Computed values

Cu2FeAlO4 (Pmn2_1, #31); r²SCAN+U; volume: 11 Å³ per atom
HfTiAu2 (C2/m); r2SCAN; volume: 18 Å³ per atom
Cu2SrSe2 (P-3m1); r2SCAN; volume: 21 Å³ per atom
BaPtTe (P-6m2, #187); optB86b-vdW; volume: 29 Å³ per atom
Mg3BN3 (P4/mmm, #123), at 10 gigapascals; r2SCAN; volume: 10 Å³ per atom [experiment: Mg3BN3 (P63/mmc) at ambient pressure: volume = 12.46 Å³/atom (diffraction)]
Zr2BiTe (P21/c); r²SCAN+rVV10; volume: 25 Å³ per atom
AgCoRuF6 (P-31c, #163); r²SCAN+U; volume: 14 Å³ per atom
Y2RhPtAl4 (Amm2, #38); r2SCAN; volume: 19 Å³ per atom
Fe3CoMn2 (C2/m, #12); PBEsol (remark: doubtful); volume: 10 Å³ per atom
Sr8IrPd2 (C2/m); r²SCAN+rVV10; volume: 41 Å³ per atom
Cu3GeSe2S2 (C2, #5); r2SCAN; volume: 19 Å³ per atom
Hf4TaN4 (I4/m, #87); r2SCAN; volume: 12 Å³ per atom